HSE06 run on monoclinic Pb₂PaVO₆ (P2₁/c) finished: computed band gap = 2.48 eV
HSE06 run on trigonal GeSiSe₃ (P3̄1m) finished: computed band gap = 0.00 eV
LDA run on trigonal Pb₃Y₂MoO₉ (P3̄m1) finished: computed band gap = 1.83 eV
r2SCAN run on rhombohedral CuAsO₃ (R3̄) finished: computed band gap = 0.00 eV
HSE06 run on tetragonal MnF₄ (P4₂/mnm) finished: computed band gap = 3.81 eV
HSE06 run on monoclinic Li₂AgYBr₆ (C2) finished: computed band gap = 4.74 eV
HISS run on orthorhombic InAl₃P₃As (Pmm2), biaxial ε_∥ = -0.75%, (001) plane finished: computed band gap = 2.27 eV
HSE06 run on Nb3O7F (Pnma) finished: computed band gap = 3.82 eV [experiment: Nb3O7F (Cmmm): band gap = 3.39 eV (powder, UV-Vis diffuse reflectance)]
sX-LDA run on monoclinic SnTeSe₄ (C2/m) finished: computed band gap = 0.46 eV
r2SCAN run on orthorhombic RuSi (Pnma) finished: computed band gap = 0.00 eV [experiment: RuSi (P213): band gap = 0.31 eV (activated resistivity)]
HSE06 run on trigonal Ra₂PoBr₂ (P3̄m1) finished: computed band gap = 3.13 eV
HSE06 run on monoclinic Hg₃GeS₂F₆ (C2/m) finished: computed band gap = 4.06 eV